{"compound": "C32H24Cl2Cu2N4O6", "space_group": "P-1", "method": "r2SCAN+rVV10", "main component Vzz of the EFG tensor at Cu [×10²¹ V/m²]": -14.1, "electric field gradient asymmetry η at the copper nucleus": 0.58, "magnitude of the Cu quadrupole coupling constant [MHz]": 74.9, "highest-frequency Cu NQR line [MHz]": 39.5, "main component Vzz of the EFG tensor at Cl [×10²¹ V/m²]": 4.87, "electric field gradient asymmetry η at the chlorine nucleus": 0.76}
{"compound": "Y2NiPt3In2", "space_group": "P3m1, No. 156", "method": "DFT (r2SCAN)", "reflectivity at 450 nm [%]": 43, "reflectivity at 550 nm [%]": 50, "reflectivity at 633 nm [%]": 60, "reflectivity at 650 nm [%]": 61}
{"compound": "ZrTiGe2Sb2", "space_group": "P4mm", "method": "DFT (r2SCAN)", "number of electrons in occupied 4d states per Zr atom": 3.2, "occupied Zr 4d band centre relative to EF [eV]": -2.04, "number of electrons in occupied 3d states per Ti atom": 3.0, "occupied Ti 3d band centre relative to EF [eV]": -1.51, "number of electrons in occupied 4s states per Ge atom": 1.4, "occupied Ge 4s band centre relative to EF [eV]": -8.46}
{"compound": "TaSn3S5TeSe2", "space_group": "Pm, No. 6", "method": "r2SCAN+rVV10", "D_calc [g cm⁻³]": 5.462, "average nearest-neighbor distance [Å]": 2.565, "a [Å]": 6.131, "lattice constant b [Å]": 3.670, "lattice constant c [Å]": 13.28, "β (conventional cell) [°]": 90.83}
{"compound": "Cu3Al(100)/rhombohedral InSe(0001) junction", "method": "r2SCAN+rVV10", "shortest distance across the interface [Å]": 2.47, "interfacial dipole shift [eV]": 0.45}
{"compound": "YSi3N5", "space_group": "P2_12_12_1, No. 19", "method": "DFT (r2SCAN)", "specific heat cv at 298 K [kJ/(kg K)]": 0.548}
{"compound": "Al4NP2As", "space_group": "Pmm2, No. 25", "method": "SevenNet-l3i5 (machine-learned potential)", "ΔEf [eV/atom]": -0.61}
{"compound": "VMnSi4", "space_group": "C2/m, No. 12", "method": "DFT (r2SCAN)", "smallest silicon–silicon separation d_min [Å]": 2.46, "shortest Mn–Si bond length [Å]": 2.48, "shortest V–Si bond length [Å]": 2.51}
{"compound": "In2CN2O2", "space_group": "P6_3/mmc, No. 194", "method": "hybrid DFT (HSE06)", "calculated band gap Eg [eV]": 3.33}
{"compound": "BaPt2CuZn4", "space_group": "R-3m", "method": "DFT (r2SCAN)", "ΔEf [eV/atom]": -0.43}
{"compound": "Tl2CdBr4", "space_group": "Pbam, No. 55", "method": "r2SCAN+rVV10", "VB1–VB2 splitting [eV]": 0.00}
{"compound": "NaHf2(AsO4)3", "space_group": "R-3c, No. 167", "system": "substitutional Si impurity at the As site", "method": "r2SCAN with HSE06 band edges", "remark": "further charges may be stable", "zero-phonon line for electron capture in charge state 0 [eV]": 4.42, "lattice relaxation energy for electron capture by the 0 charge state [eV]": 1.48, "mean phonon energy ħω for electron capture at q = 0 [meV]": 68, "Huang–Rhys factor (lower bound) for electron capture in the 0 charge state": 21.7, "configuration-coordinate crossing-point barrier for electron capture by the 0 charge state [eV]": 1.46, "PL band maximum ħω_max for radiative capture of a CBM electron in charge state 0 [eV]": 2.94}
{"compound": "Ni4AgZn4Al", "space_group": "P4/mmm", "method": "r2SCAN+rVV10", "incompressibility [GPa]": 156}
{"compound": "Y6TeO12", "space_group": "R-3, No. 148", "system": "hole-type charge carriers", "method": "r2SCAN with spin–orbit coupling", "thermopower at 300 K for a doping level of 1e+18 cm⁻³ [μV K⁻¹]": 771, "thermopower at 300 K for a doping level of 1e+19 cm⁻³ [μV K⁻¹]": 573, "thermopower at 300 K for a doping level of 1e+20 cm⁻³ [μV K⁻¹]": 375, "thermopower at 300 K for a doping level of 1e+21 cm⁻³ [μV K⁻¹]": 180}
{"compound": "LiIrGe", "space_group": "P4/nmm, No. 129", "method": "DFT (r2SCAN)", "ε″ (interband, 3 eV)": 13, "ε″ (interband, 5 eV)": 6.4}
{"compound": "Ag5ScF8", "space_group": "I-4, No. 82", "method": "r2SCAN shifted to the HSE06 gap", "calculated absorption onset energy minus bandgap [eV]": 0.75, "photon energy hν at the 10 per micron onset of direct absorption [eV]": 4.96, "direct absorption coefficient at 589 nm [per μm]": 0.00, "photovoltaic efficiency limit of a 0.5 μm film from direct optical transitions [%]": 3.6}
{"compound": "Y2O2Te", "space_group": "I4/mmm", "method": "r2SCAN shifted to the HSE06 gap", "refractive index in the long-wavelength limit": 2.50, "optical permittivity ε_opt": 6.27, "RI at 589 nm": 2.68, "optical anisotropy Δn in the long-wavelength limit": 0.245, "optical anisotropy Δn (589 nm)": 0.349, "photon energy hν at the 1 per micron onset of direct absorption [eV]": 3.03}
{"compound": "As2O2S", "space_group": "P1", "system": "gap: G0W0, wavelength: 193, period: 100, width: 30, height: 150", "method": "Meep, on r2SCAN+rVV10 with the gap of G0W0@r2SCAN", "wire grid polarizer contrast ratio at 193 nm [dB]": 37.8, "transmission of the wire grid at 193 nm [%]": 25}
{"compound": "TiSi2C3", "space_group": "P3m1, No. 156", "method": "PET-OMat-S (machine-learned potential)", "lowest zone-centre optic mode frequency (negative when imaginary) [cm^-1]": 123.0}
{"compound": "CsSmCdTe3", "space_group": "Cmcm", "method": "r2SCAN+rVV10", "avg. Bader vol. (Cs) [Å^3]": 39.5, "avg. Bader vol. (Sm) [Å^3]": 20.0, "avg. Bader vol. (Cd) [Å^3]": 22.4, "avg. Bader vol. (Te) [Å^3]": 48.1}
{"compound": "NbCo3Al2", "space_group": "P4/mmm", "method": "DFT (LDA)", "density of electronic states g(E) within roughly 0.2 eV on either side of the Fermi level [states/eV per atom]": 0.524}
{"compound": "CsAmS2", "space_group": "R-3m, No. 166", "method": "r2SCAN+rVV10", "mean net atomic charge of Cs from Bader analysis [e]": 0.78, "mean net atomic charge of Am from Bader analysis [e]": 1.76, "mean net atomic charge of S from Bader analysis [e]": -1.27}
{"compound": "antifluorite Be2B", "space_group": "Fm-3m", "method": "DFT (r2SCAN)", "volume per atom [Å³/atom]": 8.0, "observed": "volume 8.49 Å³/atom (diffraction)"}
{"compound": "Ba3Zn4Ga4", "space_group": "Immm", "method": "DFT (r2SCAN)", "density of states at the Fermi level [per eV per atom]": 0.67}